Compound & Space group & Case & Theory & Remark & Result & lab value \\
\hline
Ti2TaRe & I4/mmm & - & r²SCAN & - & E$_{form}$ -0.24 eV per atom & - \\
Ni$_2$CrO$_5$ & I4$_1$/amd & - & r2SCAN+U & - & maximum local moment m$_{max}$ 1.62 μB; magnetization 0.00 T; lowest energy among non-FM spin configurations, referenced to FM -38 meV per magnetic atom & - \\
zinc-blende ZnSe & - & (001)-plane biaxial strain: -0.8% & GGA-PBEsol & - & transverse acoustic velocity v$_T$ in polycrystalline form 2.303 km/s; Θ$_D$ (elastic) 273.2 K & unstrained ZnSe (F-43m): transverse speed of sound = 2.46 km/s, Debye temperature = 278.5 K (from elastic constants, ultrasonic elastic constants at low temperature) \\
HfSiC$_2$ & P-4m2 & - & GGA-PBEsol & - & elastic stiffness c44 17.70 GPa; Poisson's ratio from the Hill-averaged bulk and shear moduli 0.401; longitudinal sound velocity v$_l$ (polycrystalline) 5.518 km/s; transverse acoustic velocity v$_T$ in polycrystalline form 2.244 km/s; Θ$_D$ (elastic) 321.6 K & - \\
Li$_2$NbN$_2$ & P6$_3$/mmc & - & r²SCAN & - & crystallographic density D$_x$ 4.83 g/cm^3; cohesive energy of the solid 4.81 eV per atom; total density of states (TDOS) at E$_F$ 0.28 per eV per atom & - \\
(Ca, O)-codoped Σ5(310) GB in Ir & - & - & GGA-PBE & - & E$_{GB}$ -2.18 J/m²; ΔE$_{seg}$ -2.80 eV per solute; embrittlement potency 1.75 eV per solute; segregation energy of the most weakly bound solute -2.96 eV & - \\
Sm$_3$AuO$_6$ & P-1 & - & GGA-PBE & - & crystallographic density D$_x$ 8.34 g/cm^3; E$_{hull}$ (compound itself excluded from the hull) -6 meV/atom & - \\
cesium chromium tribromide (CsCrBr$_3$) & I4/mcm & - & r2SCAN+U+rVV10 & - & crystallographic density D$_x$ 4.69 g/cm^3; total density of states (TDOS) at E$_F$ 0.076 per eV per atom & - \\
WMoTe$_4$ & C2/m & two-dimensional crystal, 1-layer slab & rev-vdW-DF2 & - & surface electron affinity (EA) 3.89 eV & - \\
Ca$_3$Fe$_2$O$_5$Cl$_2$ & Cmme & - & r2SCAN+U & - & E$_{form}$ -2.51 eV per atom & - \\
berlinite (AlPO4) & P3121 & - & PET-MAD corrected by r2SCAN, by heating in classical dynamics & - & first structural phase transition temperature (change in average-structure symmetry, MD with a DFT-corrected MLIP) 712 K & - \\
H$_{30}$Si$_{14}$C$_6$O$_{25}$ & P321 & - & r2SCAN+rVV10 & - & crystallographic density D$_x$ 1.59 g/cm^3; E$_{hull}$ (compound itself excluded from the hull) 22 meV/atom; cohesive energy of the solid 5.01 eV per atom & - \\
GeSi$_3$ & P3m1 & - & WC & - & theoretical bandgap 0.43 eV & - \\
Y$_2$NiIn & Cmcm & species: H2 & r²SCAN & - & energy released on H$_2$ uptake 2.26 eV per molecule; gravimetric H$_2$ uptake in the first step 0.29 % & - \\
Li8Fe3N6 & P-4m2 & - & r²SCAN & - & average volume per atom 9.1 Å3/atom & - \\
tantalum diantimonide (TaSb$_2$) & I4/mcm & - & GGA-PBEsol & - & average volume per atom 21.5 Å3/atom & - \\
NdIr$_4$B$_4$ & P4$_2$/n & - & r2SCAN+rVV10, from the Fermi surface & - & directionally averaged Drude plasma energy 2.48 eV & - \\
Mn$_2$BiSb & P6$_3$/mmc & - & r²SCAN & - & maximum local moment m$_{max}$ 4.15 μB; magnetization 1.00 T; magnitude of the spin polarization at the Fermi level 55 %; lowest energy among non-FM spin configurations, referenced to FM 56.6 meV per magnetic atom & - \\
HfO2: polar orthorhombic HfO2 with 1 O, 1 Zr and 1 H added, and 1 Hf removed, in charge state −2, structure c0851c & - & - & PBEsol & - & energy change from the start 0.28 eV & - \\
lithium niobite (LiNbO$_2$) & P6$_3$/mmc & (0001)-plane biaxial strain: +1.5% & GGA-PBEsol & without LO-TO splitting & ω$_{max}$(Γ) 685 cm^-1 & - \\
Na$_2$Zn(SeO$_4$)$_2$·2H$_2$O & P-1 & - & r2SCAN+rVV10 & - & crystallographic density D$_x$ 3.60 g/cm^3; E$_{hull}$ (compound itself excluded from the hull) -16 meV/atom; cohesive energy of the solid 3.75 eV per atom & - \\
BaMg$_2$Bi$_2$ & P-3m1 & - & r2SCAN+rVV10 & - & total magnetic moment per atom 0.00 Bohr magnetons per atom & - \\
K3PO4 & Pmmn & - & GGA-PBE & - & crystallographic density D$_x$ 2.51 g/cm^3; cohesive energy of the solid 4.49 eV per atom & K3PO4 (Pnma): density = 2.6 g/cm³ (298 K) \\
Fe$_2$CrVO$_6$ & R3 & - & r²SCAN & - & average volume per atom 9.9 Å3/atom & - \\